| crystal | space group | functional | result | observed |
|---|---|---|---|---|
| Ni2CoMn3P6O24 | P1, triclinic | HSE06 hybrid DFT | sizes of the largest moments within atomic spheres (Mn) 3.27 μB; sizes of the largest moments within atomic spheres (Co) 3.12 μB; sizes of the largest moments within atomic spheres (Ni) 1.76 μB; sizes of the largest moments within atomic spheres (O) 0.10 μB | - |
| RuCuKF6 | C2, monoclinic | HSE06 hybrid DFT | sizes of the largest moments within atomic spheres (Cu) 0.82 μB; sizes of the largest moments within atomic spheres (Ru) 0.64 μB | - |
| C14H28Cu2O20 | P-1 | HSE06 hybrid DFT | sizes of the largest moments within atomic spheres (Cu) 0.79 μB | - |
| MgFe2Cr3O8 | Cm | HSE06 hybrid DFT | sizes of the largest moments within atomic spheres (Fe) 4.03 μB; sizes of the largest moments within atomic spheres (Cr) 2.48 μB; sizes of the largest moments within atomic spheres (O) 0.10 μB | - |
| copper(II) selenite | P2_1/c, monoclinic | HSE06 hybrid DFT | sizes of the largest moments within atomic spheres (Cu) 0.77 μB | ordered moment 0.46 μB (monoclinic, for Cu, 1.5 K, neutron diffraction) |
| VBiTlCl6 | P-31c, trigonal | HSE06 hybrid DFT | sizes of the largest moments within atomic spheres (V) 2.51 μB | - |
| Fe2Li4SiO7 | P-1, triclinic | HSE06 hybrid DFT | sizes of the largest moments within atomic spheres (Fe) 3.94 μB; sizes of the largest moments within atomic spheres (O) 0.18 μB | - |
| CeNaRb2F6 | I4/m, tetragonal | HSE06 hybrid DFT | sizes of the largest moments within atomic spheres (Ce) 0.93 μB | - |
| Ni2Ag5F12 | C2/m, monoclinic | HSE06 hybrid DFT | sizes of the largest moments within atomic spheres (Ni) 1.74 μB; sizes of the largest moments within atomic spheres (Ag) 0.60 μB | - |
| CrPdBr6 | C2/m, monoclinic | HSE06 hybrid DFT | sizes of the largest moments within atomic spheres (Cr) 2.91 μB; sizes of the largest moments within atomic spheres (Br) 0.35 μB | - |
| Zr2NiNaF11 | C2/m, monoclinic | HSE06 hybrid DFT | sizes of the largest moments within atomic spheres (Ni) 1.78 μB | - |
| cobalt(II) orthoborate | P2_12_12, orthorhombic | HSE06 hybrid DFT | sizes of the largest moments within atomic spheres (Co) 2.64 μB | - |
| CsMnP6O18 | P-1 | HSE06 hybrid DFT | sizes of the largest moments within atomic spheres (Mn) 2.60 μB; sizes of the largest moments within atomic spheres (O) 0.41 μB | - |
| Ti4GaSe8 | R-3m, rhombohedral | HSE06 hybrid DFT | sizes of the largest moments within atomic spheres (Ti) 0.29 μB | - |
| C14H14B2CuN2O8S4 | P-1, triclinic | HSE06 hybrid DFT | sizes of the largest moments within atomic spheres (Cu) 0.49 μB | - |
| Mn3Cr2SnP6O24 | P1, triclinic | HSE06 hybrid DFT | sizes of the largest moments within atomic spheres (Mn) 4.07 μB; sizes of the largest moments within atomic spheres (Cr) 2.53 μB | - |
| FeSc(AsO4)2 | I-4m2 | HSE06 hybrid DFT | sizes of the largest moments within atomic spheres (Fe) 4.16 μB | - |
| Fe2OBr3 | C2/m, monoclinic | HSE06 hybrid DFT | sizes of the largest moments within atomic spheres (Fe) 3.87 μB | - |
| CuCaSrO3 | Imm2, orthorhombic | HSE06 hybrid DFT | sizes of the largest moments within atomic spheres (Cu) 0.64 μB | - |
| CrRb2CsCl8 | P2/m, monoclinic | HSE06 hybrid DFT | sizes of the largest moments within atomic spheres (Cr) 2.50 μB | - |
| VNiMg30O32 | P4/mmm, tetragonal | HSE06 hybrid DFT | sizes of the largest moments within atomic spheres (V) 2.23 μB; sizes of the largest moments within atomic spheres (Ni) 1.70 μB | - |
| Ni4ZnCu3O12 | Im-3, cubic | HSE06 hybrid DFT | sizes of the largest moments within atomic spheres (Ni) 0.97 μB; sizes of the largest moments within atomic spheres (O) 0.10 μB | - |
| strontium nickelate | Pm-3m, cubic | HSE06 hybrid DFT | sizes of the largest moments within atomic spheres (Ni) 1.05 μB; sizes of the largest moments within atomic spheres (O) 0.37 μB | - |
| SnMn2CsBr8 | P-3, trigonal | HSE06 hybrid DFT | sizes of the largest moments within atomic spheres (Mn) 4.35 μB; sizes of the largest moments within atomic spheres (Sn) 0.21 μB | - |
| ScPd2F8 | C2/m, monoclinic | HSE06 hybrid DFT | sizes of the largest moments within atomic spheres (Pd) 0.31 μB | - |
| Zn2Cr5P6O24 | P-1, triclinic | HSE06 hybrid DFT | sizes of the largest moments within atomic spheres (Cr) 3.14 μB | - |